At the r²SCAN level, Sc2NiC2 (P4/mbm) shows an average volume per atom of 11 Å³/atom.
Experiment gives Na2CdSn (P63/mmc) a volume of 27.25 Å³/atom (diffraction). At the r²SCAN level, Na2CdSn (P63/mmc, no. 194) shows an average volume per atom of 27 Å³/atom.
As measured, LiAlO2 (P41212) has a volume of 10.52 Å³/atom (diffraction). At the MS2 level, alpha-LiAlO2 (R-3m, no. 166) shows an average volume per atom of 8 Å³/atom.
In the lab, Ir (Fm-3m) shows a volume of 14.15 Å³/atom (diffraction). According to r²SCAN, fcc Ir has an average volume per atom of 14 Å³/atom.
According to r2SCAN0, RbB2F7 (C2, no. 5) has an average volume per atom of 19 Å³/atom.
According to r²SCAN, CsBaLuF6 (R3, no. 146) has an average volume per atom of 23 Å³/atom.
In experiments on Na2ZnGeO4 (Pc), the volume is 13.26 Å³/atom (diffraction). According to HSE, Na2ZnGeO4 (Pc, no. 7) has an average volume per atom of 13 Å³/atom.
In experiments on SbAsO3 (P21/c), the volume is 16.33 Å³/atom (diffraction). According to r2SCAN+rVV10, SbAsO3 (Pna21, no. 33) has an average volume per atom of 17 Å³/atom.
According to r²SCAN, Hf2TiC3 (P-3m1, no. 164) has an average volume per atom of 12 Å³/atom.
At the HSE level, TiReF8 (Cmmm, no. 65) shows an average volume per atom of 13 Å³/atom.
According to GGA-PBEsol, HgZnSe2 (P3m1, no. 156) has an average volume per atom of 26 Å³/atom.
According to GFN1-xTB (tight binding), luzonite-type InGa3P4 (P-43m) has an average volume per atom of 23 Å³/atom.